DFT results

formula & space group & system & method & remark & result & observed \\
\hline
Cu$_2$FeS$_3$ & Pnma & - & r²SCAN & - & net magnetization 0.00 μB/atom & - \\
AsBiHg & R3m & - & r2SCAN+rVV10 & - & rigidity modulus 10 GPa; elastic modulus (E) 27 GPa & - \\
UFeH6 & C2/m & - & r²SCAN & - & convex hull distance ΔE$_{hull}$ 0.0 meV/atom; E$_{coh}$ 3.26 eV/atom; D$_{calc}$ 8.55 g/cm³; ΔH$_f$ (incl. SOC) -0.243 eV/atom & - \\
boron nitride & P6$_3$/mmc & interstitial vanadium diffusion, hexagonal, +2 charge state, unpaired electrons: 3 & HSE & - & migration barrier in the (0 0 1) plane 1.52 eV & - \\
C$_2$H$_8$N$_2$ & P2$_1$/c & - & r²SCAN & - & r2SCAN band gap before spin-orbit correction 4.94 eV & - \\
Rh$_5$RuY$_6$ & Cmmm & - & r²SCAN & - & elastic stiffness C44 39.2 GPa; elastic stiffness C55 39.2 GPa; elastic stiffness C66 51.5 GPa & - \\
Au$_4$HfPd & C2/m & - & r²SCAN & - & elastic stiffness C46 -16.7 GPa & - \\
Bi4In2S9 & P-3c1 & Sn on In's site & HSE & - & ε(+/-) − E$_v$ 0.83 eV; E$_c$ − ε(+/-) 0.43 eV & - \\
AgLaOTe & P4/nmm & calculated at 300 K & r²SCAN & - & median v$_g$ of heat-carrying phonons along the κ$_{max}$ direction 1.6 km s⁻¹; median lifetime of the phonons responsible for heat conduction along the easiest heat-flow direction 1.2 ps & - \\
BaCuScTe$_3$ & P2$_1$/m & (010) face, 8.5 Å thick layer & SevenNet-l3i5+D3(BJ) (machine-learned potential) & - & surface energy 0.59 J m⁻² & - \\
C$_9$H$_{13}$ClNO$_2$P & P$\bar{1}$ & - & r2SCAN+rVV10 & - & valence-band separation E$_{v1}$ − E$_{v2}$ 0.10 eV & - \\
As$_2$NaNbO$_7$ & P1 & - & r²SCAN & - & convex hull distance ΔE$_{hull}$ 29 meV/atom; E$_{coh}$ 4.95 eV/atom; D$_{calc}$ 4.12 g/cm³ & - \\
Np$_2$S$_6$Zr & C2/m & - & r2SCAN+rVV10 shifted to the HSE06 gap & - & zero-frequency electronic refractive index 2.86; high-frequency relative permittivity 8.19; refractive index n (λ = 589 nm) 3.66; long-wavelength birefringence 0.319; birefringence at 589 nm 0.785; photon energy at which the direct absorption coefficient reaches 1 μm⁻¹ 1.93 eV & - \\
AlHfIrNi & F$\bar{4}$3m & (110) face, top layer AlHfIrNi, then AlHfIrNi & r²SCAN & - & outward relaxation of surface Ir atoms relative to the slab center -0.14 Å; outward relaxation of surface Al atoms relative to the slab center -0.02 Å; outward relaxation of surface Ni atoms relative to the slab center -0.21 Å; outward relaxation of surface Hf atoms relative to the slab center 0.07 Å & - \\
PdSb$_3$Ti$_2$ & P$\bar{4}$m2 & in the Hf$_2$PdSb$_3$ lattice & HSE & - & minimum optical phonon frequency ω$_{min}$ at the Γ point (imaginary modes negative) 36.56 1/cm & - \\
Sr3P2 & I-42d & - & r2SCAN+rVV10 shifted to the HSE06 gap & - & calculated onset energy in excess of the band gap E$_g$ 0.07 eV; photon energy at which the direct absorption coefficient reaches 10 μm⁻¹ 2.53 eV; α at 589 nm (direct transitions only) 5.0 per μm; maximum theoretical PV efficiency for a 0.5-micrometer-thick absorber (direct absorption only) 18.4 % & - \\
fluorite-type PtSn$_2$ & Fm$\bar{3}$m & - & PET-OMAD-S (machine-learned potential) & - & atomic volume 22.4 Å³/atom & volume 22.25 Å³/atom (diffraction) \\
zinc diarsenide & I4$_1$22 & - & r2SCAN+rVV10 & - & net magnetization 0.00 μB/atom & - \\
Ge$_3$Ir$_4$MgY$_2$ & P$\bar{4}$m2 & - & r²SCAN & - & yttrium 4d occupation number per atom 2.0; occupied Y 4d band centre relative to E$_F$ -2.98 eV; iridium 5d occupation number per atom 8.2; occupied Ir 5d band centre relative to E$_F$ -2.97 eV; germanium 4s occupation number per atom 1.4; occupied Ge 4s band centre relative to E$_F$ -9.76 eV & - \\
KNbO$_3$/CaTi$_{0.25}$Zr$_{0.75}$O$_3$ grown on YScO$_3$(001) & - & - & a dielectric-dependent hybrid+SOC & this method failed a lab check: barrier for electrons & CBO (second layer − the first layer) 1.703 eV & - \\
IrTa & Cmcm & - & LDA & doubtful: it includes the strain energy of another functional's geometry & formation energy per atom -0.53 eV/atom & - \\
Cr$_2$Na$_3$Te$_6$V & C2/m & - & HSE & - & calculated minimum direct band gap 0.58 eV & - \\
Cl$_4$I$_2$Rb$_2$Re & C2/m & - & r2SCAN+rVV10 & - & mean atoms-in-molecules (AIM) charge on Rb 0.87 e; mean atoms-in-molecules (AIM) charge on Re 1.56 e; mean atoms-in-molecules (AIM) charge on I -0.41 e; mean atoms-in-molecules (AIM) charge on Cl -0.62 e & - \\
MgPd$_2$Pt & P4/mmm & - & PET-OMat-S (machine-learned potential) & - & incompressibility 143 GPa & - \\